{"compound": "rhombohedral MgHg3S2Se2", "space_group": "R3m, No. 160", "method": "r2SCAN", "volume [Å³/atom]": 21.7}
{"compound": "Ti6HfAl", "space_group": "P-6m2", "system": "+1% biaxial strain in the (0001) plane", "method": "HSE06", "volume [Å³/atom]": 17.9}
{"compound": "monoclinic MgAg2Zn3", "space_group": "C2/m, No. 12", "method": "r2SCAN", "volume [Å³/atom]": 15.9}
{"compound": "tetragonal AuInPd2", "space_group": "P4mm, No. 99", "method": "r2SCAN", "volume [Å³/atom]": 17.0}
{"compound": "rhombohedral SrNiF6", "space_group": "R-3m, No. 166", "method": "LDA", "volume [Å³/atom]": 11.3, "experimental value": "volume 12.02 Å³/atom (diffraction)"}
{"compound": "tetragonal N", "space_group": "P42/mnm, No. 136", "method": "rev-vdW-DF2", "remark": "doubtful: two programs disagree under rev-vdW-DF2", "volume [Å³/atom]": 21.0}
{"compound": "monoclinic Hf2Zr4Ti", "space_group": "C2/m, No. 12", "method": "r2SCAN", "volume [Å³/atom]": 22.3}
{"compound": "hexagonal CaCuSi2", "space_group": "P63/mmc, No. 194", "method": "SOGGA", "volume [Å³/atom]": 17.7}
{"compound": "monoclinic Zn2GaAl", "space_group": "C2/m, No. 12", "method": "PBEsol", "volume [Å³/atom]": 15.4}
{"compound": "monoclinic Sm2TmIn3Se6", "space_group": "C2/m, No. 12", "method": "r²SCAN+rVV10", "volume [Å³/atom]": 28.4}
{"compound": "tetragonal LiZn2GaMg", "space_group": "I-4m2, No. 119", "method": "HISS", "volume [Å³/atom]": 19.2}
{"compound": "monoclinic Hf6Al3CN2", "space_group": "C2/m, No. 12", "method": "PET-OMAD-S (machine-learned potential)", "volume [Å³/atom]": 15.7}
{"compound": "triclinic HgZn2In2Cl6", "space_group": "P-1, No. 2", "method": "r²SCAN+rVV10", "volume [Å³/atom]": 26.6}
{"compound": "C9H9ClO3", "space_group": "P21", "method": "r²SCAN+rVV10", "volume [Å³/atom]": 9.8, "experimental value": "volume 10.29 Å³/atom (122 K, diffraction)"}
{"compound": "orthorhombic PtAu2O5", "space_group": "Pmma, No. 51", "method": "r2SCAN", "volume [Å³/atom]": 14.5}
{"compound": "orthorhombic Mg6SnBi2", "space_group": "Immm, No. 71", "method": "r²SCAN+rVV10", "volume [Å³/atom]": 27.7}